DFT results

In experiments on FeGe (P213), the volume is 12.89 Å³/atom (diffraction). At the r²SCAN level, cubic FeGe shows a volume of 13.2 Å^3/atom.
At the r²SCAN level, ZrNb2Co (P21/m) shows a volume of 17.5 Å^3/atom.
At the r2SCAN+U level, FeZrO4 (C2/c) shows a volume of 10.4 Å^3/atom.
According to HSE06, Ta3NbO10 (Cm) has a volume of 13.7 Å^3/atom.
According to r2SCAN+D4, Cu2ZnO4 (I41/amd) has a volume of 10.8 Å^3/atom.
According to r2SCAN+rVV10, arsenopyrite-type FeAsSe has a volume of 15.5 Å^3/atom.
At the r²SCAN level, TbNiAl4 (Cmcm) shows a volume of 17.1 Å^3/atom.
At the PBEsol level, FeCo2Sn (P4/mmm) (-0.8% (001) biaxial strain) shows a volume of 12.8 Å^3/atom.